* orthorhombic BaPd₂Zn₂ intermetallic in Fddd, no. 70, neutral Zn monovacancy (V_Zn), Zn-rich regime: r²SCAN defect formation enthalpy ΔH_f 1.20 eV
* monoclinic InSb₂Se₄Br in C2/m, no. 12, after r2SCAN+rVV10 structural relaxation: G0W0 from r²SCAN calculated E_g^dir 1.80 eV [expt.: band gap = 1.35 eV (UV-vis diffuse reflectance)]
* monoclinic FeTaTe₃ (iron tantalum telluride) in P2₁/m, no. 11, 300 K: r²SCAN+rVV10 cubic anharmonic force as a percentage of the harmonic force at classical thermal displacements 18, four-phonon percentage of the total scattering rate of heat-carrying phonons 4, off-diagonal contribution to lattice thermal conductivity in percent 1
* trigonal Cd₂ZnS₂Se in P3m1, no. 156, at 3 gigapascals: GW (G0W0 from LDA) calculated direct gap E_g,dir 1.190 eV
* monoclinic Ba₃As₁₄ (barium arsenide) in P2₁/c, no. 14, Sn replacing As (Sn_As), atomic position 4e: 0.34, 0.72, 0.72: r²SCAN+rVV10 with HSE06 band edges (remark: further charges may be stable) number of singly occupied orbitals in the 0 charge state 1, number of singly occupied orbitals in the -1 charge state 0.00
* triclinic TeSe₂ in P1, no. 1: r²SCAN+rVV10 (remark: without LO-TO splitting) top zone-centre optical mode 222 cm-1
* orthorhombic Sr₂Rh₅Si₄ (strontium rhodium silicide) in Fmmm, no. 69: r²SCAN CIELAB lightness L* 76, a* value -3, b* coordinate in CIELAB colour space 8, C* value in CIELAB color space 8
* CoNpI6 in C2/m: r²SCAN+U+rVV10 electron effective mass m_n* (density of states) 7.8 mₑ, effective DOS N_c (T = 300 K) 5.4e+20 cm^-3, energy offset of the next same-spin conduction band 0.01 eV, hole effective mass 4.0 mₑ, effective hole mass for density of states calculations 6.3 mₑ, VB effective density of states at 300 K 3.9e+20 cm^-3
* Sr4PtO6 in R-3c, holes: r²SCAN + SOC (remark: The holes are so heavy that they may hop rather than move in bands, which the calculation assumes) maximum PF/τ at 300 K 6.0 ×10¹⁰ W/(m K² s), maximum PF/τ at 600 K 5.4 ×10¹⁰ W/(m K² s), maximum PF/τ at 900 K 5.0 ×10¹⁰ W/(m K² s)
* Cu2CdGeTe4 in I-42m, Cu vacancy, in the growth that favours it most: r²SCAN+rVV10 with HSE06 band edges formation energy at the VBM for charge state 0 0.29 eV, formation energy at the VBM for charge state -1 0.33 eV
* monoclinic Ni₂GaSe₃ (nickel gallium selenide) in Cc, no. 9: r²SCAN max. atomic-sphere spin moment m_s 1.06 μB, average spin splitting in the highest 1 eV of occupied states 0.053 eV, average spin splitting in the lowest 1 eV of unoccupied states 0.031 eV, maximum spin polarisation of the current 43 %, energy change from the most favourable altermagnetic order to the most favourable competing order 7.2 meV per magnetic atom
* In3GaSe3S in R3m, +3.6% shear strain between [11-20] and [0001]: rev-vdW-DF2 energy difference ΔE with respect to the unstrained lattice 1.068 meV per atom, shear stress component 0.330 GPa
* monoclinic RbLa₄InTe₄ (rubidium lanthanum indium telluride) in C2/m, no. 12: r²SCAN+rVV10 magnetic moment 0.00 μB/atom
* tetragonal Sc₂Rh intermetallic in I4/mcm, no. 140: r²SCAN width of the hyperbolic frequency range 0.00 eV, mean interband ε″ (800–2500 nm) 33
* Pm-3m BaSnO3(100) on Fm-3m NaBr(100): r²SCAN+rVV10 interfacial work of separation 1.17 J m-2, minimum distance across the interface d_min 2.66 Å, interfacial dipole -0.890 eV
* monoclinic CdBeSe₂ (cadmium beryllium selenide) in Cm, no. 8: r²SCAN vibrational free energy at 50 K 38 meV per atom, vibrational free energy at 100 K 34 meV per atom, vibrational free energy at 200 K 15 meV per atom, vibrational free energy at 298 K -14 meV per atom, vibrational free energy at 600 K -144 meV per atom, vibrational free energy at 1000 K -375 meV per atom
* orthorhombic V₃AsN in Cmcm, no. 63: r²SCAN max. atomic-sphere spin moment m_s 0.93 μB
* W2AlB in P63/mmc: r²SCAN bulk modulus K 218 GPa
* In_Si at the abrupt SiO₂/Si(110) interface, impurity sheet density 0.8×10¹⁴ cm⁻²: r²SCAN (remark: an idealized interface; this method failed its lab check) segregation energy from bulk Si -0.22 eV
* KAuPSe3 in C2/m, +2.4% uniaxial strain along [100]: MACE-MPA-0 (machine-learned potential) energy difference ΔE with respect to the unstrained lattice 0.848 meV per atom, uniaxial stress (+ tensile, − compressive) 0.369 GPa
* MoTi2SnS8 in P3m1: rVV10 elastic tensor component C33 45.16 GPa, elastic tensor component C44 7.17 GPa, polycrystalline Poisson's ratio ν (Hill average) 0.273
* BaLa2ThB4O12 in P-1, temperature: 300: Boltzmann equation in PET-MAD, on a structure that the potential relaxed and DFT didn't mean phonon thermal conductivity κ_ph at 300 K from the Peierls-Boltzmann equation with a learned interatomic potential 1.14 W m⁻¹ K⁻¹, κ_L along the highest-κ_L direction (BTE, MLIP, 300 K) 1.36 W m⁻¹ K⁻¹, MLIP-BTE phonon thermal conductivity at 300 K, minimised over all directions 0.88 W m⁻¹ K⁻¹, ratio of κ_L along the most conductive direction to that along the least conductive at 300 K (Boltzmann transport, ML interatomic potential) 1.55, MLIP-BTE average κ_lat at 300 K with no isotope scattering 1.15 W m⁻¹ K⁻¹, avg. phonon linewidth/frequency (300 K, BTE, ML potential) 4.37 %
* tetragonal silicon disulfide, neutral S monovacancy (V_S), S-rich regime: r²SCAN formation energy of the unrelaxed defect 3.36 eV, Δμ_tot 0.0 μB
* cubic La₄Os₆O₁₉ (lanthanum osmium oxide) in I23, no. 197: r²SCAN calculated E_gap 0.00 eV
* tetragonal Ta₄Ir₅Sb₅ (tantalum iridium antimonide) in I-4, no. 82, p-type conduction: r²SCAN + SOC (remark: The undoped crystal's own electrons and holes change the coefficient by 10 μV/K or more up to 10¹⁸ per cm³ at 900 K, and the second set's often at heavier doping and lower temperature too. Those values hang on the gap, and on giving electrons and holes the same relaxation time. HSE06 gives these bands a gap of 1.53 eV) 600 K Seebeck coefficient when doped to 1e+18 carriers per cubic centimeter 704 μV/K, 600 K Seebeck coefficient when doped to 1e+19 carriers per cubic centimeter 506 μV/K, 600 K Seebeck coefficient when doped to 1e+20 carriers per cubic centimeter 310 μV/K, 600 K Seebeck coefficient when doped to 1e+21 carriers per cubic centimeter 128 μV/K
* 1L-In2Se3-oct/1L-GeSe: r²SCAN+rVV10 (remark: unreliable, as it has next to no gap) interlayer adhesion energy 17.96 meV/Å^2, d_interlayer 3.302 Å, interfacial dipole 0.639 eV
* HfB₁₂(111) [Fm-3m]/Ag₃Sn(100) [Pmmn] stack: r²SCAN+rVV10 interfacial work of separation 2.13 J m-2, minimum distance across the interface d_min 2.26 Å, contact potential V_c 0.76 eV
* trigonal TaTi₂C₂N in P3m1, no. 156: PBEsol in-plane ρ_0 × λ (⊥ c) 9.096 10⁻¹⁶ Ω m², ρλ figure of merit for c-axis transport 11.61 10⁻¹⁶ Ω m², polycrystalline Poisson's ratio ν (Hill average) 0.218, longitudinal sound velocity v_l (polycrystalline) 8.038 km/s, aggregate shear-wave velocity V_S 4.827 km/s, θ_D from elastic constants 734.9 K
* orthorhombic ordered Hg₀.₅Zn₀.₅Se in Pmn2₁, no. 31, 300 K: r²SCAN+rVV10 phonon thermal conductivity in the a direction inside one 100 nm grain 0.99 W m⁻¹ K⁻¹, κ_L along b in a single 100 nm grain 0.43 W m⁻¹ K⁻¹, lattice thermal conductivity along the c axis within a single 100 nm grain 0.58 W m⁻¹ K⁻¹
* tetragonal PdCuAsO in P4/nmm, no. 129, 300 K: r²SCAN median mean free path of heat carriers 11 nm, median speed of heat-carrying phonons 2.6 km/s, median heat-carrier lifetime 4.5 ps
* triclinic C₁₆H₁₆FN₃O₄ in P-1, no. 2: r²SCAN+rVV10 F-site V_zz 27.6 ×10²¹ V/m², EFG asymmetry parameter η at the F site 0.16
* rhombohedral GaAlO₃ (gallium aluminum oxide) in R-3, no. 148: r²SCAN magnetic moment 0.00 μB/atom